Measurements on Fe3Si (Fm-3m) find a saturation moment per atom of 1.2 μB (saturation magnetization). We ran DFT-PBEsol on Fe₃Si (Fm3̄m, no. 225) and found that its magnetization M is 1.20 μB per atom.
When a (001)-oriented surface of NbHfGe (I4/mmm, no. 139) is calculated with DFT-r2SCAN, the workfunction is 3.19 eV.
When CoMgGe (P4/nmm, no. 129) (biaxially strained by -0.75% in the (001) plane) is calculated with DFT-PBEsol (remark: without LO-TO splitting), the highest Γ-point phonon frequency is 307 cm^-1.
When rhombohedral lithium niobate (112̄0) with an α-Ta(110) overlayer is calculated with r2SCAN+rVV10, the smallest cross-interface atomic separation is 1.93 angstrom and the interface dipole is 0.76 eV.
When SnPt₂Zr₂Ge (Pm, no. 6) is calculated with DFT-r2SCAN, the C11 is 255 GPa, the C12 is 98.9 GPa, the C13 is 98.2 GPa, the C22 is 247 GPa, the C23 is 106 GPa and the C33 is 247 GPa.
When Na₅HF₄ (C2/m, no. 12) is calculated with DFT-HSE06, the calculated VBM–CBM gap is 5.79 eV.
We ran DFT-r2SCAN on Fe₉ScY₂ (R3̄m, no. 166) and found that its G-modulus is 51.0 GPa, its modulus of elasticity is 133 GPa, its Poisson's ratio ν is 0.30, its density is 6.55 g/cm³, its bulk modulus is 113 GPa and its universal anisotropy index (5G_V/G_R + K_V/K_R − 6) is 0.24.
We ran r2SCAN+SOC on K2B2Se3O10 (Pnma) and found that its magnitude of the valence-band spin splitting is 0.00 meV, its valence-band spin-splitting constant is 0.00 eV Å, its CB spin splitting is 0.00 meV and its k-linear conduction-band spin-splitting coefficient is 0.00 eV Å.
We ran DFT-r2SCAN on Sn₄In₄Sr₃ (Immm, no. 71) and found that its CIELAB lightness L* is 81, its CIELAB a* is 3, its CIELAB b* is -1 and its CIELAB chroma C* is 3.
When KSn2Br5 (I4/mcm) is calculated with r2SCAN+rVV10, the electron DOS effective mass is 1.0 m_0, the effective conduction band density of states (300 K) is 2.7e+19 cm⁻³, the ΔE to next CB is 0.36 eV, the hole effective mass is 1.8 m_0, the hole DOS effective mass is 4.0 m_0 and the effective density of states at the valence band edge at room temperature is 2e+20 cm⁻³.
When InCd₂CuSe₄ (I4̄2m, no. 121) is calculated with r2SCAN+rVV10, the formation enthalpy is -0.62 eV per atom.
When IrRuYB₂ (I4̄m2, no. 119) is calculated with DFT-r2SCAN, the electronic DOS at the Fermi energy is 0.18 per eV per atom.
When UTl₂I₄Br₂ (C2/m, no. 12) is calculated with r2SCAN+U, the mean Bader atomic volume of thallium is 36.9 Å3, the mean Bader atomic volume of uranium is 21.2 Å3, the mean Bader atomic volume of iodine is 49.9 Å3 and the mean Bader atomic volume of bromine is 42.1 Å3.
When Ti₃S₅Se (P3m1, no. 156) (keeping the Mo₃S₅Se lattice) is calculated with DFT (LDA), the average DOS within approximately ±0.2 eV of the Fermi level is 0.371 states/eV per atom.
When CuY₃Si₃ (C2/m, no. 12) is calculated with DFT-r2SCAN, the C46 is 3.9 GPa.
When BaAg2SiSe2S2 (C2) is calculated with r2SCAN+rVV10, the bulk elastic modulus is 46 GPa.
We ran r2SCAN+D3(BJ) on Zr₂HfS₆ (C2/m, no. 12) and found that its average bond length from Zr to its 6 closest atoms is 2.562 angstrom.
When F-43m SiGe(110) on C2/m Sb2AsS2(20-1) is calculated with r2SCAN+rVV10 with HSE06 band edges, the barrier height for holes going from SiGe to Sb₂AsS₂ is -0.21 eV and the barrier height for electrons going from Sb₂AsS₂ to SiGe is 0.19 eV.
We ran r2SCAN+rVV10 on CdCa₂Te₃ (Cc, no. 9) and found that its G-modulus is 5 GPa and its modulus of elasticity is 14 GPa.
We ran r2SCAN+SOC on Sc₂BaS₄ (Pnma, no. 62) and found that its relaxation-time-normalized electrical conductivity of the undoped crystal at 900 K is 0.00020 ×10¹⁸ per Ω m s.
When a N-on-S antisite defect (NS) in Hf₂N₂S (P3̄m1, no. 164) is calculated with DD-RSH-CAM, the ε(-/0) − E_v is 0.01 eV and the E_c − ε(-/0) is 1.88 eV.
When TaP₂O₇ (Pa3̄, no. 205) is calculated with DFT-r2SCAN, the electron DOS effective mass is 2.3 m_0, the effective conduction band density of states (300 K) is 8.9e+19 cm⁻³, the splitting between the lowest CB and the next like-spin CB is 0.00 eV, the energy of the opposite-spin conduction band minimum above the CBM is 0.36 eV, the hole effective mass is 6.5 m_0 and the hole DOS effective mass is 12 m_0.
When CdSrCs₂Cl₆ (Fm3̄m, no. 225) (biaxially strained by -1.6% in the (110) plane) is calculated with DFT-r2SCAN, the lowest optical phonon frequency at Γ (imaginary shown as negative) is -35.59 cm^-1, the orientationally averaged electronic relative permittivity ε_r,∞ is 2.751 and the orientationally averaged refractive index in the long-wavelength limit is 1.659.
We ran DFT-r2SCAN on Sn₂Zn₂SSe₂Te (Pmm2, no. 25) and found that its average DOS within approximately ±0.2 eV of the Fermi level is 0.226 states/eV per atom.